Simulation summary

At the PBEsol level, Ga7P4Sb3 (R3m, no. 160) shows a volume per atom of 23.6 Å^3/atom.
According to rev-vdW-DF2, ordered Ga0.875Al0.125Te0.125Se0.875 (P3m1, no. 156) (-1% [1-100] uniaxial strain) has a volume per atom of 25.6 Å^3/atom.
According to r²SCAN+U, Ba8Mn3Ta4O24 (P-3m1, no. 164) has a volume per atom of 13.5 Å^3/atom.
According to r²SCAN+U, Rb2SrNiF6 (Fm-3m) has a volume per atom of 16.7 Å^3/atom.
At the r2SCAN level, ordered Cd0.25Zn0.75O (I-42m, no. 121) shows a volume per atom of 12.8 Å^3/atom.
At the r²SCAN+U level, ordered Rb0.5Na0.5MoO2 (P6_3/mmc, no. 194) shows a volume per atom of 13.2 Å^3/atom.
Experiment gives CaTe (Fm-3m) a volume of 31.93 Å³/atom (diffraction). At the PET-OMAD-S (machine-learned potential) level, NaCl-type CaTe shows a volume per atom of 31.1 Å^3/atom.
At the r2SCAN level, MnRh3Zn3 (R-3m, no. 166) shows a volume per atom of 14.9 Å^3/atom.